NiCuAl₃ in P3m1, +1.2% shear deformation between [1-100] and [0001] | EAM (force field) | energy relative to the unstrained cell 0.132 meV/atom | shear stress 0.222 GPa
Li2GeN2 in I-42d | r2SCAN | density 3.72 g/cm³ | cohesive energy 3.89 eV/atom
PtSn4 in Ccce | PBE | shear modulus 28.8 GPa | Young's modulus 74 GPa
P₂S₂I₄ in C2/m | r²SCAN+D4 | net magnetic moment 0.00 μB/atom
beta-P₄S₅ | r2SCAN | electronic permittivity by r2SCAN 5.47
H2SiO2 in R-3m | r2SCAN | computed least direct gap 7.45 eV
PdPtBi₂ in P-3m1 | PBEsol | phonon-limited resistivity at 300 K 11.9 μΩ cm
ZnTe, (001) plane strained biaxially by +3% | PBEsol | bulk modulus 46 GPa; vs experiment: unstrained ZnTe (zincblende, F-43m): bulk modulus 51 GPa
Ba₄CrO₅ in P4/nmm | r²SCAN+U | largest atomic moment 3.00 μB | magnetisation 0.00 T | lead of parallel spins over the best other order -59 meV per magnetic atom
YCo₂Si₂ in I4/mmm | PBE | density 5.95 g/cm³ | energy above competing phases -84 meV/atom | cohesive energy 5.50 eV/atom | states at Fermi level 0.55 per eV per atom
Fe₃GaN in R-3m | r2SCAN | formation energy -0.09 eV/atom
hexagonal ZnS, (11-20) plane strained biaxially by -3% | rev-vdW-DF2 | computed smallest direct gap 2.295 eV; vs experiment: unstrained ZnS (2H, P63mc): band gap 3.91 eV (2 K, gap at Gamma)
beta-Sn in I41/amd, +4.5% biaxial strain in the (001) plane, other dimensions held | GFN1-xTB (tight binding) | lowest optical phonon at the zone centre (negative if imaginary) -48.94 cm⁻¹
NaCu4TeSe3 in P-6m2, no spin | r2SCAN | volume 20.9 Å³/atom
α-Ta₂C, (0001) plane strained biaxially by -2.4% | r2SCAN | volume 13.3 Å³/atom; vs experiment: unstrained Ta2C (P-3m1): volume 13.77 Å³/atom (293 K, diffraction)
LuB2C in R-3m | r2SCAN | net magnetic moment 0.00 μB/atom
GaTa₄Se₈ in F-43m | r2SCAN | formation energy -0.88 eV/atom
SrCd₂As₂ in P-3m1 | vdW-DF-C09 (remark: doubtful: it includes the strain energy of another functional's geometry) | formation energy -0.67 eV/atom
FrCsSe2 in R3m | HSE06 | computed band gap 2.46 eV
In₄Sn in P3m1 | PBEsol | net magnetic moment 0.00 μB/atom
LiAlPH in P3m1 | r²SCAN+rVV10 | net magnetic moment 0.00 μB/atom
PdZr₃S₆ in P31m | r2SCAN | net magnetic moment 0.00 μB/atom
C54-TiSi₂, under uniaxial strain of -1.5% in the [010] direction | PBE | volume 14.0 Å³/atom; vs experiment: unstrained TiSi2 (Fddd): volume 14.14 Å³/atom (diffraction)
NaNiCoO₄ in P2/m | HSE06 | computed least direct gap 1.90 eV